Laboratory data

Researchers measured NiS (millerite, R3m, hexagonal axes, 18 atoms per cell, single crystal, natural crystal, about 1.9% Fe and 0.4% Co on Ni site, single-crystal X-ray diffraction) and found that its conventional cell volume is 252 Å³. When Cs2Ge2S5 (C2/c, Z = 8, 294 K, diffraction) is measured, the conventional cell volume is 2260 Å³. Researchers measured Sr2YTaO6 (P21/c, Z = 2, 293 K, diffraction) and found that its conventional cell volume is 281 Å³. When VCrO4 (Cmcm, 24 atoms per cell, diffraction) is measured, the conventional cell volume is 273 Å³. When VN (NaCl type, Fm-3m, Z = 4) is measured, the conventional cell volume is 70 Å³. When SnP3 (R-3m, hexagonal axes, Z = 6, diffraction) is measured, the conventional cell volume is 496 Å³. Researchers measured V (bcc, Im-3m, 2 atoms per cell, 298 K) and found that its conventional cell volume is 28 Å³. Researchers measured GaP (F-43m, 8 atoms per cell, powder X-ray diffraction) and found that its conventional cell volume is 162 Å³. When GaP (zincblende, F-43m, Z = 4, 298 K) is measured, the conventional cell volume is 161 Å³.